First-principles data

crystal & symmetry & system & functional & remark & result & measured \\
\hline
Lu2O3 & Ia-3 & - & r²SCAN+D4 & - & compression modulus 165 GPa & bulk modulus 161 GPa (powder, sonic resonance) \\
Ti$_7$Al & P$\bar{6}$m2, no. 187 & - & r2SCAN & - & compression modulus 119 GPa & - \\
Gd2ICl5 & Amm2 & - & r2SCAN & the magnetic order is undecided & total magnetic moment per atom 1.8 μB per atom & - \\
Hf2RhAu & C2/m & - & r2SCAN & - & per-atom electron population of the occupied Hf(5d) states 3.0; occupied Hf 5d band center relative to the Fermi level -2.63 eV; per-atom electron population of the occupied Rh(4d) states 8.3; occupied Rh 4d band center relative to the Fermi level -3.28 eV; per-atom electron population of the occupied Au(5d) states 9.5; occupied Au 5d band center relative to the Fermi level -5.62 eV & - \\
ScPd$_2$Ge$_3$ & I4/mmm, no. 139 & - & r2SCAN & - & reflectance (λ = 450 nm) 56 %; reflectance (λ = 550 nm) 61 %; reflectance (λ = 633 nm) 63 %; reflectance (λ = 650 nm) 64 % & - \\
MnPt$_3$ & P6$_3$/mmc, no. 194 & - & r2SCAN & - & abs(m$_{spin}$) on Mn (SOC) 4.07 μB; abs(m$_{spin}$) on Pt (SOC) 0.22 μB; net μ$_{spin}$ (SOC) 4.71 μB per formula unit & - \\
BaCaLa2O5 & Immm & - & r²SCAN+D3(BJ)-ATM & - & cell volume per atom 17 Å³/atom & - \\
tetragonal MoO$_2$(101) on RuP$_2$(010) & - & - & r²SCAN+rVV10 & this method failed a lab check: work of separation & interfacial work of separation 2.23 J m⁻² & - \\
V$_2$Mo$_3$Al & C2/m, no. 12 & - & r2SCAN & - & shortest V–Mo bond length 2.60 Å; shortest Mo–Al bond length 2.67 Å & - \\
NaY$_2$InS$_4$ & R$\bar{3}$m, no. 166 & - & r2SCAN & - & computed energy band gap 1.9 eV & - \\
In$_4$AlAs$_2$Bi$_3$ & Imm2, no. 44 & - & r2SCAN & - & lowest optical phonon frequency at Γ (imaginary shown as negative) 19.91 cm⁻¹ & - \\
ScAsS & P4/nmm, no. 129 & - & HSE12 & - & computed energy band gap 0.0 eV & - \\
BaCoN & Cmcm, no. 63 & double counting: fixed, bands: pbesol, kelvin: 600 & PBEsol+DMFT at 600 K with a fixed double counting, paramagnetic & - & DMFT-calculated electronic gap of the paramagnet 0.0 eV; m*/m$_{DFT}$ from DMFT 2.64; Sommerfeld coefficient γ per formula unit from DMFT 25.0 mJ/(mol K²); maximum single-axis long-lived local moment of the paramagnetic phase from DMFT 0.91 μB; largest instantaneous local magnetic moment along one axis from DMFT 1.64 μB & - \\
LaAgP4O12 & P21/c & - & HSE06 & - & computed E$_g$ (direct) 5.77 eV; computed E$_{gap}$ with SO coupling 5.70 eV & - \\
Cs3TlTe4 & Immm & - & r²SCAN+rVV10 shifted to the HSE06 gap & - & static refractive index n(0) 2.57; electronic contribution to the dielectric constant 6.58; index of refraction n for 589 nm light 2.42; birefringence in the long-wavelength limit 1.103; birefringence at 589 nm 1.324; lowest photon energy with direct absorption coefficient α$_{dir}$ ≥ 1 μm⁻¹ 0.83 eV & - \\
TbNiB$_4$ & I4/mmm, no. 139 & - & r2SCAN & - & cell volume per atom 10 Å³/atom & - \\
NaTl3Th2Te6 & C2/m & - & r²SCAN+rVV10 & - & Th quadrupolar coupling constant C$_Q$ (absolute value) 111 MHz; maximum thorium nuclear quadrupole resonance (NQR) frequency 32.6 MHz & - \\
Cu$_2$HgSnTeS$_3$ & Cm, no. 8 & - & r2SCAN & - & F$_{vib}$(50 K) 28 meV/atom; F$_{vib}$(100 K) 22 meV/atom; F$_{vib}$(200 K) -2 meV/atom; F$_{vib}$(298 K) -37 meV/atom; F$_{vib}$(600 K) -186 meV/atom; F$_{vib}$(1000 K) -444 meV/atom & - \\
Ca$_2$Mg$_2$GeSi & P4mm, no. 99 & - & HSE06+SOC & - & undoped electrical conductivity over relaxation time at 300 K 0.00080 ×10¹⁸ per Ω m s; undoped electrical conductivity over relaxation time at 600 K 0.18 ×10¹⁸ per Ω m s; undoped electrical conductivity over relaxation time at 900 K 1.4 ×10¹⁸ per Ω m s & - \\
AgGaP$_2$Se$_4$S$_2$ & C2, no. 5 & - & r²SCAN+D3(BJ) & - & m$_e$* 0.26 m_e & - \\
amorphous SiO2 & - & O vacancy, mean over sites & HSE06 & this method missed its lab check; a learned potential made the glass; HSE06 spreads holes too much in silica & vertical (Franck–Condon) -2 → -1 transition level above the VBM 5.07 eV; E$_C$ − E$_t$, vertical transition -2 → -1 2.43 eV & - \\
Na4RaP2 & R-3m & - & r2SCAN & - & formation energy -0.6 eV per atom & - \\
Pb2Fe2OS2F2 & I4/mmm & - & PBEsol & - & lowest optical phonon frequency at Γ (imaginary shown as negative) 40.65 cm⁻¹ & - \\
sinoite (disilicon dinitride oxide) & - & Zn at an interstitial site & r²SCAN, against HSE06's band edges & - & donor ionization energy ΔE$_D$ from the conduction band edge 3.13 eV; acceptor ionization energy 5.86 eV; depth of the defect's deepest level from the nearer band edge 3.13 eV & - \\
LiV$_3$O$_3$F$_7$ & P1, no. 1 & - & r²SCAN+U & - & mean atoms-in-molecules (AIM) basin volume for Li 3.3 Å^3; mean atoms-in-molecules (AIM) basin volume for V 7.0 Å^3; mean atoms-in-molecules (AIM) basin volume for O 14.6 Å^3; mean atoms-in-molecules (AIM) basin volume for F 14.2 Å^3 & - \\
Ti$_4$MnRu$_3$ & P4/mmm, no. 123 & - & r2SCAN & - & total magnetic moment per atom 0.1 μB per atom & - \\
Rb$_2$Th$_2$S$_5$ & Cmce, no. 64 & - & r²SCAN+rVV10 & - & m*$_h$,∥c 0.75 m_e; hole effective mass along b 0.76 m_e & - \\
LaIrGe$_3$ & I4mm, no. 107 & - & r2SCAN & metallic, and in good metals electrons carry most of the heat & electronic part of the thermal conductivity at 300 K derived from the electrical resistivity via the W–F law 28 W/m-K; Pugh ratio (K/G) 2.03; longitudinal speed of sound 4.51 km/s; transverse sound velocity 2.46 km/s; average elastic wave velocity v$_m$ 2.74 km/s; θ$_D$ 301 K; κ$_{ph}$,min 0.71 W/m-K & Debye temperature 250 K (BaNiSn3-type tetragonal, powder, calorimetric, heat capacity) \\
olivine lithium nickel phosphate & - & - & r²SCAN+U & - & Curie–Weiss temperature -39 K & Curie-Weiss temperature -79 K (orthorhombic) \\
Tl$_3$TaS$_4$ & I$\bar{4}$3m, no. 217 & - & BLYP & - & cell volume per atom 33 Å³/atom & volume 28.20 Å³/atom (diffraction) \\
Sr$_3$Ga$_2$P$_4$ & C2/c, no. 15 & P-site C, 8f site at (0.16, 0.08, 0.58) & r²SCAN with HSE06 band edges & - & full width at half maximum of the emission band at 300 K for electron capture at charge 0 0.34 eV & - \\
melilite-type Ho$_2$Be$_2$SiO$_7$ & - & - & r2SCAN & without LO-TO splitting & highest phonon wavenumber at q = 0 (without LO–TO splitting) 1030 cm⁻¹ & - \\